DFT results

r²SCAN gives hexagonal NdAuSn (P63/mmc) an ε2 at 0.5 eV excluding the intraband (Drude) term of 20, an ε2 at 0.75 eV excluding the intraband (Drude) term of 70, an ε2 at 1 eV excluding the intraband (Drude) term of 28, an ε2 at 1.25 eV excluding the intraband (Drude) term of 23, an ε2 at 1.5 eV excluding the intraband (Drude) term of 27 and an ε2 at 2 eV excluding the intraband (Drude) term of 15. r²SCAN predicts that tetragonal Hf4CuGa (P4/mcc) has a number of 5d electrons per hafnium atom in filled states of 3.0, a centre of gravity of the occupied Hf 5d states with respect to the Fermi energy of -1.43 eV, a number of 3d electrons per copper atom in filled states of 9.6, a centre of gravity of the occupied Cu 3d states with respect to the Fermi energy of -3.72 eV, a number of 4s electrons per gallium atom in filled states of 1.0 and a centre of gravity of the occupied Ga 4s states with respect to the Fermi energy of -6.67 eV. r2SCAN with HSE06 band edges gives the interface between Zr3In and 6H-SiC(0001) (remark: this method failed its lab check) an n-type SBH of 0.68 eV and a p-type SBH of 2.23 eV. r²SCAN gives cubic V4SiTe4S4 (F-43m) (remark: without LO-TO splitting) a highest-frequency Γ mode without LO–TO splitting of 412 1/cm. r2SCAN+U predicts that monoclinic RbBa2CeBr8 (P2/m) has an on-site magnetic moment m_Ce of 1.01 Bohr magnetons. r2SCAN shifted to the HSE06 gap + spin-orbit coupling predicts that monoclinic BiGaHfO5 (C2/c) has a n at 589 nm along the indicatrix axis 19° from the crystallographic c axis of 2.25, a nb(589 nm) of 2.36 and a refractive index at 589 nm in a direction 43° from the a axis of 2.37. r²SCAN gives orthorhombic Mg3Ni2Sn3 (Cmcm) a Vzz(Ni) of 1.21 ×10²¹ V/m², a nickel electric field gradient (EFG) asymmetry parameter of 0.02, a Ni NQCC (absolute value) of 4.75 MHz and a highest NQR transition frequency for Ni of 2.38 MHz. r2SCAN+U predicts that tetragonal LuNpO4 (P4/mmm) has a magnetic polarization J of 0.32 T. r²SCAN gives monoclinic Re4Os4Ge3Si10 (C2/c) an atomic volume of 14 Å³/atom. r²SCAN predicts that VWCuPt (Pmmm) has an atomic volume of 14 Å³/atom. r2SCAN+rVV10 gives a disordered solid solution of BaAgBi0.733P0.267 (P63/mmc) an average nearest-neighbor distance d(Ag–Bi) of 2.87 Å and an average nearest-neighbor distance d(Ag–P) of 2.58 Å. r²SCAN gives neutral Zr_Rh in tetragonal ZrRhPdAl (I-4m2) (32-atom host supercell) a mean outward relaxation of the nearest neighbours around the defect of 0.062 Å and a largest displacement magnitude among host-lattice atoms of 0.112 Å. r²SCAN predicts that orthorhombic Cr4RhIr3 (Pmma) has a calculated Eg^SOC of 0.00 eV. the study of adsorption in HSE06+D4 (starting from r2SCAN's structures) predicts that the (110) face of cubic LuHfRu2 (Fm-3m) has a HSE06+D4 adsorption energy of hydrogen of -1.37 eV. HSE06 gives trigonal NiAuPb2 (P-3m1) (biaxially strained by -2.4% in the (10-10) plane) a calculated band-gap energy of 0.0 eV. r2SCAN+U gives monoclinic Cs2CuPuI6 (C2/m) a magnetic moment of 0.0 Bohr magnetons per atom. PBEsol predicts that alpha-Ta2C (P-3m1) (-1.5% biaxial strain in the (11-20) plane) has a calculated band-gap energy of 0.0 eV. In experiments on unstrained Ta2C (P-3m1), the band gap is 0 eV (a metal, no gap). evGW@r2SCAN gives W substituting for Ga in chalcopyrite AgGaS2 (I-42d) (1 in 10) a calculated largest energy gap near the Fermi level of 1.507 eV and a calculated HOMO-LUMO gap of 0.369 eV. Measurements on undoped AgGaS2 (I-42d) find a band gap of 2.7 eV (77 K, photoluminescence excitation). r²SCAN predicts that orthorhombic GdPtGe (Pnma) has a mean Bader atomic volume of gadolinium of 16.7 Å³, a mean Bader atomic volume of platinum of 24.6 Å³ and a mean Bader atomic volume of germanium of 18.0 Å³. r2SCAN+U+rVV10 predicts that orthorhombic TlFeBr4 (Pnna) has a Vzz(Tl) of -2.07 ×10²¹ V/m², a thallium electric field gradient (EFG) asymmetry parameter of 0.61, a Vzz(Fe) of -1.51 ×10²¹ V/m² and an iron electric field gradient (EFG) asymmetry parameter of 0.51. HSE06 gives monoclinic ZrVC (P21/m) (constrained to the NbVC lattice) a calculated band-gap energy of 0.0 eV. r2SCAN+rVV10 predicts that rhombohedral La8PSe4S3 (R-3m) has a modulus of rigidity (G) of 41.7 GPa, a Young modulus of 106 GPa, a Poisson ratio (ν) of 0.28, a density of 5.98 g cm⁻³, a bulk modulus of 78.9 GPa and an elastic anisotropy (universal index) of 2.0. r2SCAN+rVV10 gives BaRh2F12 (P-1) a magnetic moment of 0.0 Bohr magnetons per atom. LDA predicts that cubic Ti3PbO (Pm-3m) (remark: doubtful) has a C11 of 99.32 GPa, a C12 of 187.9 GPa and a C44 of 22.35 GPa. r²SCAN predicts that CoPd12Cu6 (R-3) has a number of 3d electrons per cobalt atom in filled states of 7.5, a centre of gravity of the occupied Co 3d states with respect to the Fermi energy of -2.94 eV, a number of 4d electrons per palladium atom in filled states of 9.4, a centre of gravity of the occupied Pd 4d states with respect to the Fermi energy of -2.65 eV, a number of 3d electrons per copper atom in filled states of 9.8 and a centre of gravity of the occupied Cu 3d states with respect to the Fermi energy of -2.10 eV. r2SCAN+rVV10 with HSE06 band edges predicts that S_Sb in rhombohedral CdAlSbS (R3m) (at the allowed chemical potentials that minimize its formation energy) has a defect formation energy at the valence band maximum (q = +1) of 0.09 eV and a defect formation energy at the valence band maximum (q = 0) of 1.11 eV. PBEsol+SOC predicts that LaCoO3 (Imma) has a magnetic moment of 0.2 Bohr magnetons per atom. As measured, LaCoO3 (phase not stated) has a saturation moment per atom of 0.14 μB (film, 10 K, epitaxially strained on LSAT(111)). r²SCAN predicts that orthorhombic Ca3Rh4Ge4 (Immm) has a 400–700 nm absorption cross section per volume of a sphere in water in the small-particle limit of 21 μm²/μm³ and a 700–1350 nm absorption cross section per volume of a sphere in water in the small-particle limit of 5.5 μm²/μm³. r2SCAN with HSE06 band edges gives Mg_Al in tetragonal ordered Ga0.5Al0.5P (I-42d) a (0/-) charge transition level above the VBM of 0.08 eV and a (0/-) charge transition level below the CBM of 2.20 eV. r2SCAN+rVV10 predicts that rhombohedral Tl3Np3TiS8 (R-3m) has a magnetic polarization J of 0.35 T and a degree of spin polarisation at the Fermi energy of 100 %. PBEsol gives orthorhombic AgMnSnSe4 (Imma) a density of states N(E) averaged over approximately EF ± 0.4 eV of 0.382 states/eV per atom, a near-EF spin polarization of -13.13 %, a GH of 20.84 GPa, a polycrystalline Young's modulus (Hill) of 55.95 GPa, a largest on-site spin moment of 2.799 Bohr magnetons and an isotropic Poisson ratio (VRH) of 0.342. r2SCAN+rVV10 gives a dilute B solute on Se's site in 2H-NbSe2 (P63/mmc) a heat of solution ΔH_sol at the solubility limit of 2.90 eV and a volume change of 0.0 Å³ per solute atom.